r2SCAN meta-GGA gives cubic GaAgMgSc in F-43m, no. 216 (remark: metallic, and in good metals electrons carry most of the heat) a Pugh's ratio B/G of 2.11, a longitudinal sound velocity of 4.82 km/s, a transverse acoustic velocity of 2.60 km/s, an average elastic wave velocity vm of 2.90 km/s, a θ_Debye of 326 K and a minimum phonon thermal conductivity of 0.80 W/m·K. r2SCAN meta-GGA predicts that triclinic BaAsF5 in P-1, no. 2 has a Pugh's ratio B/G of 2.06, a longitudinal sound velocity of 3.46 km/s, a transverse acoustic velocity of 1.88 km/s, an average elastic wave velocity vm of 2.10 km/s, a θ_Debye of 248 K and a minimum phonon thermal conductivity of 0.64 W/m·K. r2SCAN+rVV10 predicts that In2BiSe in I41/amd (remark: metallic, and in good metals electrons carry most of the heat) has a Pugh's ratio B/G of 2.23, a longitudinal sound velocity of 3.36 km/s, a transverse acoustic velocity of 1.78 km/s, an average elastic wave velocity vm of 1.99 km/s, a θ_Debye of 197 K and a minimum phonon thermal conductivity of 0.42 W/m·K. r2SCAN meta-GGA predicts that TiV2Fe in Immm (remark: metallic, and in good metals electrons carry most of the heat) has a Pugh's ratio B/G of 2.17, a longitudinal sound velocity of 6.99 km/s, a transverse acoustic velocity of 3.73 km/s, an average elastic wave velocity vm of 4.17 km/s, a θ_Debye of 528 K and a minimum phonon thermal conductivity of 1.5 W/m·K. r2SCAN meta-GGA gives tetragonal AuMgCa in P4/nmm, no. 129 (remark: metallic, and in good metals electrons carry most of the heat) a Pugh's ratio B/G of 2.43, a longitudinal sound velocity of 3.64 km/s, a transverse acoustic velocity of 1.87 km/s, an average elastic wave velocity vm of 2.10 km/s, a θ_Debye of 217 K and a minimum phonon thermal conductivity of 0.49 W/m·K. r2SCAN meta-GGA gives Mg2Al3B10 in P6/mmm (remark: metallic, and in good metals electrons carry most of the heat) a Pugh's ratio B/G of 1.46, a longitudinal sound velocity of 10.8 km/s, a transverse acoustic velocity of 6.48 km/s, an average elastic wave velocity vm of 7.17 km/s, a θ_Debye of 1034 K and a minimum phonon thermal conductivity of 3.1 W/m·K. r2SCAN meta-GGA gives monoclinic UCdPb2O6 in P21/c, no. 14 a Pugh's ratio B/G of 1.86, a longitudinal sound velocity of 3.38 km/s, a transverse acoustic velocity of 1.89 km/s, an average elastic wave velocity vm of 2.11 km/s, a θ_Debye of 252 K and a minimum phonon thermal conductivity of 0.64 W/m·K. r2SCAN meta-GGA gives monoclinic AgSr2Ba8 in C2/m, no. 12 (remark: metallic, and in good metals electrons carry most of the heat) a Pugh's ratio B/G of 1.68, a longitudinal sound velocity of 2.24 km/s, a transverse acoustic velocity of 1.29 km/s, an average elastic wave velocity vm of 1.43 km/s, a θ_Debye of 108 K and a minimum phonon thermal conductivity of 0.17 W/m·K. r2SCAN meta-GGA gives tetragonal Ru2FeHf3 in P4/mmm, no. 123 (remark: metallic, and in good metals electrons carry most of the heat) a Pugh's ratio B/G of 1.90, a longitudinal sound velocity of 4.94 km/s, a transverse acoustic velocity of 2.75 km/s, an average elastic wave velocity vm of 3.06 km/s, a θ_Debye of 358 K and a minimum phonon thermal conductivity of 0.90 W/m·K. r2SCAN meta-GGA predicts that rhombohedral Pt6Pd3CaSr2 in R-3m, no. 166 (remark: metallic, and in good metals electrons carry most of the heat) has a Pugh's ratio B/G of 2.48, a longitudinal sound velocity of 4.15 km/s, a transverse acoustic velocity of 2.13 km/s, an average elastic wave velocity vm of 2.38 km/s, a θ_Debye of 266 K and a minimum phonon thermal conductivity of 0.66 W/m·K. r2SCAN meta-GGA gives La12ZnSn3 in P4/mmm (remark: metallic, and in good metals electrons carry most of the heat) a Pugh's ratio B/G of 1.97, a longitudinal sound velocity of 3.17 km/s, a transverse acoustic velocity of 1.74 km/s, an average elastic wave velocity vm of 1.94 km/s, a θ_Debye of 182 K and a minimum phonon thermal conductivity of 0.37 W/m·K. r2SCAN meta-GGA gives rhombohedral ZnSe in R3m, no. 160 a Pugh's ratio B/G of 2.18, a longitudinal sound velocity of 4.46 km/s, a transverse acoustic velocity of 2.38 km/s, an average elastic wave velocity vm of 2.66 km/s, a θ_Debye of 279 K and a minimum phonon thermal conductivity of 0.64 W/m·K. When ZnSe (F-43m) is measured, the longitudinal speed of sound is 4.58 km/s, the transverse speed of sound is 2.46 km/s and the Debye temperature is 276 K (calorimetric, T→0 limit from published cryogenic heat capacities).